Laboratory data

## CuAlO2 (R-3m, hexagonal axes, Z = 3, powder X-ray diffraction)
Lab-measured results
unit cell volume: 120.3 Å³, or 10.03 Å³ per atom